compound	space group	system	theory	remark	E_f [eV/atom]	observed
ordered Ba0.875Sr0.125Si2	Pm	-	vdW-DF3-opt1	doubtful: it includes the strain energy of another functional's geometry	-0.40	-
Nb3TaCu2O11	P-1	-	r2SCAN+U	-	-2.58	-
Sn3ZnMg3	Cmmm	-	r2SCAN meta-GGA	-	-0.02	-
Sc2AlSi2	P4/mbm	-	r2SCAN meta-GGA	-	-0.74	-
SnPt2LaP	P4/nmm	-	HSE06 hybrid DFT	doubtful: it includes the strain energy of another functional's geometry	-1.13	-
MgLi2GeSe4	Pmn21	-	r2SCAN+rVV10	-	-1.04	-
Sc0.125Y0.875AlO3	Pnma	statistically disordered mixed crystal	r2SCAN meta-GGA	-	-3.62	-
Y3AsO6	Cmc21	-	r2SCAN meta-GGA	-	-3.19	-
monoclinic B2S3	-	-	SCAN	-	-0.51	formation enthalpy -252.3 kJ/mol, or -0.523 eV/atom (monoclinic, 298 K)
ordered Sc0.5In0.5N	Pmn21	-	DFT-LDA	doubtful: it includes the strain energy of another functional's geometry	-1.24	-
Ti2Se5	P1	-	r2SCAN+rVV10	-	-1.10	-
AuLuBa2O6	Fm-3m	-	DFT (PBEsol)	-	-2.19	-
Sb2S2Se	R3m	-	r2SCAN+D3(BJ)	-	-0.30	-
Sc4GaSiO	Cmcm	-	r2SCAN meta-GGA	-	-1.38	-
In2Sc5N7	C2/m	C2/m-ordered, unlike-pair fraction 33%	WC	doubtful: it includes the strain energy of another functional's geometry	-1.43	-
Cu2AuCd3Mg2	C222	-	SevenNet-l3i5 (machine-learned potential)	-	-0.12	-
BiMg3I3	Pm	-	DFT-LDA	-	-0.88	-
Bi2SiS5	P21/c	-	HSE06+D3	-	-0.50	-
ordered Hf0.5Ti0.5Te2	P2/m	-	DFT-LDA	doubtful: it includes the strain energy of another functional's geometry	-0.73	-
Hf2Sc2O7	C2/m	-	BLYP	doubtful: it includes the strain energy of another functional's geometry	-3.64	-
SnBi2S4	R-3m	-	r2SCAN meta-GGA	-	-0.40	-
AlFe3Ge2	P4/mmm	-	DFT (PBEsol)	-	-0.22	-
Ca3Al4Cd2	P-62m	-	HSE06 hybrid DFT	doubtful: it includes the strain energy of another functional's geometry	-0.25	-
MoF5	C2/m	-	r2SCAN-L	-	-2.58	formation enthalpy -1387 kJ/mol (alkaline hydrolysis calorimetry)
Mg16TaAl12	I-43m	-	r2SCAN meta-GGA	-	0.00	-
Ti36N43H	R3	without spin polarization	r2SCAN meta-GGA	-	-1.76	-
RbNdO2	R-3m	-	r2SCAN meta-GGA	-	-2.79	-
Co5Ba2P4	C2/m	-	r2SCAN meta-GGA	-	-0.72	-
Sc8CuC4	I4/m	-	r2SCAN meta-GGA	-	-0.45	-
ZnCoTi2	P4/mmm	-	r2SCAN+rVV10	-	-0.23	-
ordered Mg0.5Hg0.5S0.75Se0.25	R3m	-	HSE06 hybrid DFT	-	-0.89	-
KBa5BiZn3Ge5O21	P21	-	r2SCAN meta-GGA	-	-2.15	-